Calculated properties

Crystal	Symmetry	System	Theory	Result	experiment
RbOsIrP2	I-4m2	189Os Mössbauer spectrum	r2SCAN	osmium isomer shift δ_IS (rel. to Ir-189 source) 0.45 mm/s	-
orthorhombic IrRuV6	Amm2	-	r2SCAN	ΔE_f -0.4 eV atom⁻¹	-
CsRbPdI4	Pmmm	-	r²SCAN+rVV10	E_hull 28 meV atom⁻¹; crystal binding energy relative to isolated atoms 2.79 eV atom⁻¹; calculated density 4.24 g/cc; formation energy with SOC -1.079 eV atom⁻¹	-
tetragonal K2RbCsOI2	I4mm	-	r²SCAN+rVV10	K_0 16 GPa	-
Mg3In5Ga3	P-62m	-	r2SCAN	absorptive part of the interband relative permittivity at 0.5 eV 144; absorptive part of the interband relative permittivity at 0.75 eV 104; absorptive part of the interband relative permittivity at 1 eV 77; absorptive part of the interband relative permittivity at 1.25 eV 46; absorptive part of the interband relative permittivity at 1.5 eV 38; absorptive part of the interband relative permittivity at 2 eV 15	-
TiIrCuIn	F-43m	-0.8% biaxial strain in the (111) plane	MACE-MPA-0 (machine-learned potential)	elastic strain energy 1.542 meV atom⁻¹; half-trace of the in-plane stress tensor (compression negative) -1.947 GPa	-
Hf2IrPtCu2Al2	P4mm	-	MS0	DOS within ~0.4 eV of E_F 0.356 states/eV per atom	-
beta-BiAgSe2	-	-	HSE06	theoretical band gap 0.8 eV	BiAgSe2 (P-3m1): band gap = 0.6 eV (at an unstated temperature)